Simulation summary

[r2SCAN+rVV10] Sb₃AsS₆ (#36): gap slope with pressure = -10.6 meV/GPa, calculated gap slope with log volume = 0.16 eV, calculated least direct gap slope with log volume = -0.16 eV, hydrostatic bulk modulus = 14.8 GPa
[r2SCAN+rVV10] C₉H₁₀N₂S (#2): gap slope with pressure = -37.5 meV/GPa, calculated gap slope with log volume = 0.49 eV, calculated least direct gap slope with log volume = 0.42 eV, hydrostatic bulk modulus = 13.1 GPa
[r2SCAN+rVV10] Sb₂S₃ (antimony trisulfide) (#11): gap slope with pressure = -80.3 meV/GPa, calculated gap slope with log volume = 2.03 eV, calculated least direct gap slope with log volume = 0.52 eV, hydrostatic bulk modulus = 25.3 GPa [expt.: Sb2S3 (Pnma): pressure slope of the gap = -70 meV/GPa, bulk modulus = 26.9 GPa (pressure-volume equation of state)]
[r²SCAN] MgHfF6 (Fm-3m): gap slope with pressure = 32.4 meV/GPa, calculated gap slope with log volume = -2.69 eV, calculated least direct gap slope with log volume = -2.69 eV, hydrostatic bulk modulus = 82.9 GPa
[r2SCAN+U+rVV10] Mo₆NaCl₁₃ (#2): gap slope with pressure = -32.6 meV/GPa, calculated gap slope with log volume = 0.56 eV, calculated least direct gap slope with log volume = 0.56 eV, hydrostatic bulk modulus = 17.2 GPa